Within LDA, Au3TaSe4 (Imm2) (remark: doubtful: it includes the strain energy of another functional's geometry) is found to have a formation enthalpy of 0.12 eV/atom.

As measured, Sb2Te3 (R-3m) has a formation enthalpy of -59.05 kJ/mol (powder, 298 K, EMF with glycerol electrolyte). rhombohedral Sb2Te3 (R-3m) was studied in PBE+D3, where its formation enthalpy equals -0.12 eV/atom.

ScGeSbTe4 (R3m) was studied in LDA (remark: doubtful: it includes the strain energy of another functional's geometry), where its formation enthalpy equals -0.46 eV/atom.

Ho3Os4Ge13 (Pm-3n) was studied in r2SCAN, where its formation enthalpy equals -0.33 eV/atom.

LaScP2 (P4/mmm) was studied in PBEsol, where its formation enthalpy equals -1.37 eV/atom.

Within r2SCAN, Ba3Mn2O8 (R-3m) is found to have a formation enthalpy of -2.56 eV/atom.

Within MS-PBEl, Sc6MgZnN2 (R32) (remark: doubtful: it includes the strain energy of another functional's geometry) is found to have a formation enthalpy of -0.86 eV/atom.

Measurements on Ag3AuSe2 (I4132) find a formation enthalpy of -77.17 kJ/mol (powder, 298.15 K, EMF of solid-state galvanic cells). fischesserite Ag3AuSe2 was studied in r2SCAN, where its formation enthalpy equals -0.15 eV/atom.

PbCuO2 (P-3m1) was studied in r2SCAN+U+rVV10, where its formation enthalpy equals -0.90 eV/atom.

Within r2SCAN, Y4Co3Cu (Pmm2) is found to have a formation enthalpy of -0.09 eV/atom.

Be2Sn2P3As (C2) was studied in vdW-DF2, where its formation enthalpy equals -0.24 eV/atom.

Within PET-OMat-S (machine-learned potential), Zr2Sn (I4/mmm) is found to have a formation enthalpy of -0.43 eV/atom.

Within r2SCAN, HfTi2Te (Pnma) is found to have a formation enthalpy of -0.41 eV/atom.

Within r2SCAN+rVV10, LaSbTe (P4/nmm) is found to have a formation enthalpy of -1.49 eV/atom.

LiBe2AlTe4 (I-42m) was studied in r2SCAN, where its formation enthalpy equals -0.62 eV/atom.

TaHTeSe (R3m) was studied in r2SCAN+rVV10, where its formation enthalpy equals -0.66 eV/atom.

Within r2SCAN+rVV10, Bi4TeS5 (P-3m1) is found to have a formation enthalpy of -0.28 eV/atom.

Measurements on UO2 (Fm-3m) find a formation enthalpy of -1130 kJ/mol (293 K). Within PET-OMATPES (a learned potential that was trained on r2SCAN), at its own relaxed structure and not DFT's, UO2 (Fm-3m) is found to have a formation enthalpy of -3.69 eV/atom.

When PbTiO3 (P4mm) is measured, the formation enthalpy is -1145.2 kJ/mol (tetragonal, 298 K). tetragonal PbTiO3 (P4mm) was studied in r2SCAN+U, where its formation enthalpy equals -2.55 eV/atom.

L12 NbRh3 was studied in r2SCAN, where its formation enthalpy equals -0.58 eV/atom.

Within r2SCAN+rVV10, Ra2SbCl (R-3m) is found to have a formation enthalpy of -1.81 eV/atom.

InBiS3 (Pnma) was studied in MACE-MPA-0 (machine-learned potential), where its formation enthalpy equals -0.46 eV/atom.

Within r2SCAN+rVV10, BaPbMgBr6 (P-31c) is found to have a formation enthalpy of -1.70 eV/atom.

GaAl3N3P (Amm2) was studied in r2SCAN, where its formation enthalpy equals -0.93 eV/atom.

Within MS-PBEl, TiNbAl4 (Amm2) is found to have a formation enthalpy of -0.40 eV/atom.

NaBi3O2(AsO4)2 (P1) was studied in r2SCAN, where its formation enthalpy equals -1.49 eV/atom.

Ta2WTe6 (C2/m) was studied in r2SCAN+rVV10, where its formation enthalpy equals -0.29 eV/atom.

NaYPaS4 (Imma) was studied in r2SCAN+rVV10, where its formation enthalpy equals -1.98 eV/atom.

Within r2SCAN+rVV10, Na2PbHfTe4 (P2/m) is found to have a formation enthalpy of -0.91 eV/atom.

V2Mo6Al (C2/m) was studied in r2SCAN, where its formation enthalpy equals -0.10 eV/atom.

Within r2SCAN+rVV10, Sb3Te5 (C2/m) is found to have a formation enthalpy of -0.11 eV/atom.

Sc4PdZn3 (Im-3m) was studied in r2SCAN, where its formation enthalpy equals -0.54 eV/atom.